Q: What does r²SCAN with spin–orbit coupling give for CoIr₂ (Cmcm)?
A: The Co orbital moment for magnetization along the c axis is 0.057 μB.

Task: estimate the DFT (r2SCAN) result for La₂ZnTi₃O₁₀ (I-4m2).
Answer: lanthanum 5d occupation number per atom 1.1, occupied La 5d band centre relative to the VBM -2.70 eV, lanthanum 4f occupation number per atom 0.2, occupied La 4f band centre relative to the VBM -1.64 eV, zinc 3d occupation number per atom 9.9 and occupied Zn 3d band centre relative to the VBM -4.59 eV

Q: What does DFT (r2SCAN) give for Zr₆Ni₁₆Al₇ (Fm-3m)?
A: The formation energy from the elements is -0.62 eV per atom.

Task: estimate the hybrid DFT (HSE06) result for SnGeSi₇C₃ (Cm) (under biaxial strain of -4.5% in the (001) plane).
Answer: theoretical band gap Eg 0.00 eV

Q: What does hybrid DFT (HSE06) give for LaPtSn (F-43m)?
A: The V/N is 26.8 Å³/atom.
Experimentally, LaPtSn (Pnma) has a volume of 23.63 Å³/atom (diffraction).

Task: estimate the DFT (PBEsol) result for Na2NbVS4 (P-6m2).
Answer: V/N 16.8 Å³/atom

Q: What does DFT (r2SCAN) give for K2Au2SeS (Pmc21)?
A: The orientationally averaged electronic relative permittivity εr,∞ is 4.042 and the directionally averaged long-wavelength refractive index is 2.010.

Q: What does r²SCAN+rVV10 give for a-(SnO₂)₀.₅₄₅(In₂O₃)₀.₂₁₂(ZrO₂)₀.₁₇(GeO₂)₀.₀₇₃ (remark: a learned potential made the glass; this method failed its lab check; its conductivities tend to be low)?
A: The AF thermal conductivity at 600 K is 0.948 W/(m K).

Q: What does DFT (r2SCAN) give for La₂PdZn₃Ga₄ (P-4m2)?
A: The Fermi-level density of states is 0.38 per eV per atom.

Q: What does DFT (r2SCAN) give for CsSr₂IO₆ (R3)?
A: The me* in the ab plane is 0.68 mₑ and the electron effective mass along c is 0.67 mₑ.

Q: What does DFT (r2SCAN) give for Sr₂GeO₃ (Pbcn)?
A: The V/N is 16.7 Å³/atom.

Task: estimate the r²SCAN with spin–orbit coupling result for free holes in Na₂Cd(SO₄)₂ (C2/c).
Answer: Seebeck coefficient α for a doping density of 1e+18/cm³ at 300 K 696 μV/K, Seebeck coefficient α for a doping density of 1e+19/cm³ at 300 K 498 μV/K, Seebeck coefficient α for a doping density of 1e+20/cm³ at 300 K 301 μV/K and Seebeck coefficient α for a doping density of 1e+21/cm³ at 300 K 119 μV/K

Task: estimate the hybrid DFT (HSE06) result for SrCa2F6 (P-31m) (-0.8% biaxial strain in the (0001) plane).
Answer: theoretical lowest direct bandgap 8.893 eV, E_strain 0.486 meV per atom and mean biaxial stress (tension positive) -0.571 GPa

Task: estimate the DFT (r2SCAN) result for Ag2SnSe2S (Cmc21).
Answer: bulk modulus B0 47 GPa

Q: What does r²SCAN+rVV10 give for Nb2WSe6 (C2/m)?
A: The mean imaginary dielectric constant ε₂ due to interband transitions at wavelengths of 800 to 2500 nm is 11.

Q: What does DFT (r2SCAN) give for La₆PdAg₂ (Amm2)?
A: The silver 4d occupation number per atom is 9.7 and the DOS-weighted average of E − EF over occupied Ag 4d states is -4.93 eV.

Task: estimate the DFT (r2SCAN) result for Zr₆CuBi₂ (P-62m).
Answer: V/N 22.4 Å³/atom

Task: estimate the DFT (r2SCAN) result for AgScS2 (C2/m).
Answer: maximum phonon frequency 395 cm⁻¹, highest long-wavelength LO phonon frequency ωLO 394 cm⁻¹, average phonon frequency 189 cm⁻¹, Debye temperature from the first moment of the phonon density of states 362 K, widest phononic band gap 0 cm⁻¹ and ZPE 35.1 meV per atom

Task: estimate the DFT (r2SCAN) result for CuHg₂AlTe₄ (I-4).
Answer: modulus of elasticity in shear 19 GPa and tensile modulus 51 GPa

Q: What does r²SCAN with spin–orbit coupling give for free holes in inverse spinel MgGa₂O₄ (P4₁22)?
A: The Seebeck coefficient α for a doping density of 1e+18/cm³ at 300 K is 690 μV/K, the Seebeck coefficient α for a doping density of 1e+19/cm³ at 300 K is 492 μV/K, the Seebeck coefficient α for a doping density of 1e+20/cm³ at 300 K is 299 μV/K and the Seebeck coefficient α for a doping density of 1e+21/cm³ at 300 K is 141 μV/K.

Task: estimate the a fit to the RPA's screening (on r²SCAN's bands) result for C₂H₂B₃N₃ (R3m).
Answer: screening wave vector 1.42 Å⁻¹

Task: estimate the DFT (r2SCAN) result for Ca2Rh3Ir (P63/mmc).
Answer: ε′(633 nm) -5.1 and imaginary part of the relative permittivity at 633 nm 21

Q: What does r²SCAN+U give for CoFe₂In₃AlO₁₀ (R3m)?
A: The modulus of elasticity in shear is 70 GPa and the tensile modulus is 188 GPa.

Q: What does DFT (r2SCAN) give for MgLaSn (I4/mmm)?
A: The minimum optical phonon frequency ω_min at the Γ point (imaginary modes negative) is 65.49 cm⁻¹.